First-principles data

[r²SCAN] Y2Ru2O7 [Fd-3m] (remark: the magnetic order is undecided): net spin moment = 0.0 μB/atom
[HSE] SiP2O7 [P63/m]: theoretical lowest direct bandgap = 8.22 eV
[r²SCAN] Ti2CdC MAX phase: volumetric mass density = 6.13 g cm⁻³, energy of cohesion = 5.14 eV per atom, D(EF) = 0.46 per eV per atom
[r²SCAN] Na2Zn(N3)4 [#12]: volumetric mass density = 2.16 g cm⁻³, energy relative to competing phases = 221 meV/atom, energy of cohesion = 3.93 eV per atom
[r²SCAN] Cs2Al2Sb2O7 [#164]: shear modulus = 24 GPa, E = 62 GPa
[r²SCAN] Mo2TiN3 [P-6m2]: DOS near EF (about ±0.2 eV) = 0.341 states/eV per atom
[r²SCAN] Y3Ni2 [C2/m]: volume per atom = 23 Å³ per atom [experiment: Y3Ni2 (P41212): volume 23.09 Å³/atom (diffraction)]
[PET-OMAD-S+D3(BJ) (machine-learned potential)] WSTe [#164], 2D sheet, 2 layers: cleaving energy = 1.0 J m⁻²
[PET-MAD-S 1.6 (machine-learned potential)] TeSe3 [#167]: volume per atom = 25 Å³ per atom
[r2SCAN+rVV10] AgAsSe [#166]: ΔHf = 0.0 eV per atom
[vdW-DF-C09] CaAgGe [#189], +0.5% biaxial strain in the (0001) plane: volume per atom = 21 Å³ per atom
[GGA-PBEsol] ordered Hf0.75Zr0.25O2 [#38], +2% uniaxial strain along [001]: one-third of the trace of the high-frequency dielectric tensor = 5.208, zero-frequency electronic refractive index (directional average) = 2.282
[GGA-PBEsol] BaCd2P2 [#164]: volumetric mass density = 5.689 g cm⁻³, mean nearest-neighbour (NN) spacing = 2.756 Å, lattice constant a = 4.375 Å, lattice parameter c = 7.470 Å, ⟨dNN⟩ (Ba site, 6-fold coordination) = 3.207 Å [experiment: a = 4.402 Å (powder, Guinier X-ray diffraction)]
[GGA-PBEsol] BaPdSb3 [#221]: volumetric mass density = 6.82 g cm⁻³, D(EF) = 0.83 per eV per atom
[PBEsol, from the optical spectrum] Mg2P [Fm-3m], wavelength: 532, thickness: 10: intraband plasma frequency = 6.39 eV
[r²SCAN] CaMg7B2 [P3m1]: volumetric mass density = 1.96 g cm⁻³, energy relative to competing phases = 99 meV/atom, energy of cohesion = 2.68 eV per atom, D(EF) = 0.36 per eV per atom
[r2SCAN+U] RbCo2O3 [Cc]: largest atom-resolved magnetic moment = 2.72 Bohr magnetons, saturation magnetic polarisation Js = 0.13 T, lowest energy among non-FM spin configurations, referenced to FM = -133 meV per magnetic atom
[PET-OMAD-S (machine-learned potential)] In3AlP4 [P-4m2]: stiffness matrix element C44 = 44.01 GPa, Poisson's ratio νH in the Hill approximation = 0.296, calculated Vickers hardness (empirical relation) = 4.983 GPa, longitudinal sound speed in the polycrystalline material = 5.161 km/s, transverse elastic wave velocity in the polycrystal = 2.778 km/s, θD^el = 319.9 K
[a learned potential, harmonic, on a structure that the potential relaxed and DFT didn't] KBaNb2N4 [#51]: wavenumber of the lowest-lying q = 0 optical phonon computed with an ML potential (negative for an unstable mode) = -96 cm⁻¹, MLIP highest zone-center phonon frequency without the non-analytical correction = 925 cm⁻¹, lowest vibrational wavenumber among modes that double the unit cell (machine-learned force field, negative when imaginary) = -81 cm⁻¹, largest imaginary phonon frequency from a machine-learning potential (given as negative, 0 if none) = -96 cm⁻¹, phonon ω_max (MLIP) = 926 cm⁻¹
[r2SCAN+rVV10] ThPb [#225]: volumetric mass density = 10.86 g cm⁻³, energy relative to competing phases = 25 meV/atom, energy of cohesion = 5.19 eV per atom, D(EF) = 0.25 per eV per atom [experiment: ThPb (tetragonal, related to α-ThSi2, I41/amd): density 12.51 g/cm³ (X-ray density, X-ray powder diffraction)]
[GGA-PBE] LiBH4 [#160]: volumetric mass density = 0.69 g cm⁻³, energy relative to competing phases = 22 meV/atom, energy of cohesion = 3.14 eV per atom [experiment: LiBH4 (phase not stated): density 0.66 g/cm³ (298 K, orthorhombic)]
[derived from a calculation of effective masses (r2SCAN on HSE06+D3's structure, without spin-orbit coupling)] Cu9Ga13S24 [#81]: electron effective mass averaged in the layer plane from r2SCAN = 0.22 mₑ
[r²SCAN] CsTaO3 [#227]: theoretical VBM–CBM gap = 3.7 eV
[GGA-PBE] OsAs2 [#58], on the lattice of FeAs2: theoretical VBM–CBM gap = 0.7 eV [experiment: unstrained OsAs2 (C18, Pnnm): band gap 0.9 eV]
[GGA-PBEsol] CaGeO3 [#167]: lowest optical-branch frequency at the BZ center (negative for an imaginary mode) = 50.44 cm⁻¹
[GGA-PBEsol] ZrPt2Si2 [#139]: lowest optical-branch frequency at the BZ center (negative for an imaginary mode) = -58.45 cm⁻¹
[r²SCAN] filled skutterudite PrFe4P12: ΔHf = -0.5 eV per atom
[r²SCAN] Ba3Ge15Si8 [#131]: net spin moment = 0.0 μB/atom
[GGA-PBE] TmRhIn [#189] (remark: 4f moments left out): net spin moment = 0.0 μB/atom
[r2SCAN+rVV10] K4HfTe3Cl2 [#63], gap: own, wavelength: 589, thickness: 500: theoretical absorption onset relative to the band gap = 0.08 eV, theoretical Kane energy EP of the lowest direct interband transition = 0.00 eV, refractive index at 589 nm = 2.62, optical birefringence at 589 nm = 0.206
[r²SCAN] AlBPSb [#156]: lowest optical-branch frequency at the BZ center (negative for an imaginary mode) = 93.96 cm⁻¹
[r2SCAN+U] Ba2MnTaO6 [#139]: ΔHf = -3.1 eV per atom